With DFT (PBE), we obtain for HfTaCo (Fddd) a volume of 16.6 Å³ per atom.

Calculations on BiS9 (P321) (no spin) with r2SCAN meta-GGA yield a volume of 29.2 Å³ per atom.

Calculations on AlNbC2 (R-3m, No. 166) with PW91 yield a volume of 10.7 Å³ per atom.

Calculations on Si with DFT (PBE) yield a volume of 20.4 Å³ per atom. In the lab, it shows a volume of 20.02 Å³/atom (diffraction).

With r2SCAN meta-GGA, we obtain for Li3SmBi2 (P-3m1) a volume of 23.3 Å³ per atom. In experiments on it, the volume is 22.88 Å³/atom (200 K, diffraction).

With DFT-LDA, we obtain for metacinnabar (HgS) a volume of 24.6 Å³ per atom. In the lab, HgS (F-43m) shows a volume of 25.05 Å³/atom (diffraction).

With r2SCAN meta-GGA, we obtain for Na2MnTeO6 (P-31c, No. 163) a volume of 11.9 Å³ per atom.

With r2SCAN+rVV10, we obtain for TiOBr (Pmmn, No. 59) a volume of 18.6 Å³ per atom. When it is measured, the volume is 18.77 Å³/atom (diffraction).

With r2SCAN+D4, we obtain for LiNbF6 (R-3, No. 148) a volume of 12.9 Å³ per atom.

With r2SCAN meta-GGA, we obtain for Bi2OSe2 (Pnma, No. 62) a volume of 24.6 Å³ per atom.

Calculations on LiScO2 (I41/amd, No. 141) with rev-vdW-DF2 yield a volume of 10.2 Å³ per atom.

Calculations on ordered Zr0.25Ti0.25Hf0.5N (I-4m2, No. 119) with r2SCAN meta-GGA yield a volume of 11.3 Å³ per atom.

With r2SCAN+D3(BJ), we obtain for CaMg2Bi2 (P-3m1) a volume of 29.5 Å³ per atom. In the lab, CaMg2Bi2 (P-3m1) shows a volume of 29.76 Å³/atom (diffraction).

Calculations on I2O5 (C2, No. 5) with DFT (PBEsol) yield a volume of 14.7 Å³ per atom.

Calculations on MgPdSn (Pnma) with r2SCAN meta-GGA yield a volume of 19.6 Å³ per atom.

With r2SCAN+U+rVV10, we obtain for Cs3FeCl5 (P21/m, No. 11) a volume of 30.6 Å³ per atom.

With LAK, we obtain for ordered Sr1.5Ca1.5P2 (R32, No. 155) a volume of 32.2 Å³ per atom.

Calculations on IrO2 (P42/mnm) (at 6 GPa) with DFT-LDA yield a volume of 10.1 Å³ per atom. Measurements on IrO2 (P42/mnm) at ambient pressure find a volume of 10.68 Å³/atom (diffraction).

With r2SCAN+U, we obtain for Ba2PbMnO6 (Fm-3m) a volume of 13.7 Å³ per atom.

Calculations on ZrScCo4Si4 (Cmmm) with DFT (PBEsol) yield a volume of 13.2 Å³ per atom.

With r2SCAN meta-GGA, we obtain for K2LiCuSi4 (Ama2, No. 40) a volume of 26.3 Å³ per atom.

Calculations on AgAl (I41/amd, No. 141) with DFT (PBEsol) yield a volume of 16.2 Å³ per atom. Experiment gives AgAl (R-3m) a volume of 17.18 Å³/atom (diffraction).

With r2SCAN+rVV10, we obtain for CsCaBr3 (P63/mmc, No. 194) a volume of 36.2 Å³ per atom.

Calculations on wurtzite BeO (P63mc) with DFT (PBEsol) yield a volume of 6.9 Å³ per atom. When it is measured, the volume is 6.90 Å³/atom (diffraction).